r2SCAN+rVV10 gives Ba3CaP2Cl2 (Cm) a theoretical least direct gap of 1.43 eV.
r2SCAN+rVV10 gives trigonal CoCrO4H2 (P-3m1) a theoretical least direct gap of 1.71 eV.
HSE06 predicts that orthorhombic KLi2TaO4 (Ama2) has a theoretical least direct gap of 6.05 eV.
HSE06 gives orthorhombic KNaP3 (Fmmm) a theoretical least direct gap of 1.23 eV.
HSE06 gives monoclinic LuYTaVO8 (P2) a theoretical least direct gap of 3.94 eV.
r2SCAN+rVV10 predicts that tetragonal LiF·2H2O (P4_2/m) has a theoretical least direct gap of 6.53 eV.
HSE06 gives InBr3 (C2/m) a theoretical least direct gap of 3.76 eV.
HSE06 gives tetragonal Cs2LiAgPo2 (P-4m2) a theoretical least direct gap of 1.51 eV and a theoretical band gap with spin-orbit coupling of 0.70 eV.
HSE06 predicts that Sr3Ge2O4Te3 (R3m) has a theoretical least direct gap of 2.31 eV.
r2SCAN+D4 predicts that monoclinic CPNCl2 (P2_1) has a theoretical least direct gap of 3.62 eV.
HSE06 predicts that wurtzite-derived Mg2SbN3 (Cmc2_1) has a theoretical least direct gap of 2.73 eV.
r2SCAN predicts that orthorhombic BaTiS3 (Cmc2_1) has a theoretical least direct gap of 1.01 eV. In the lab, BaTiS3 (hexagonal room-temperature phase, P63cm) shows a band gap of 0.3 eV (300 K, scanning tunnelling spectroscopy).
HSE06 gives orthorhombic AlAsO4 (Cmmm) a theoretical least direct gap of 3.58 eV.
PBE gives monoclinic LuHgSe2Cl (C2/m) a theoretical least direct gap of 1.82 eV.
HSE06 predicts that trigonal Ce2PON (P3m1) has a theoretical least direct gap of 1.42 eV.
HSEsol gives MgTe2O5 (Pnma) a theoretical least direct gap of 4.17 eV, a density of 5.53 g/cm³ and an energy above competing phases of 35 meV/atom.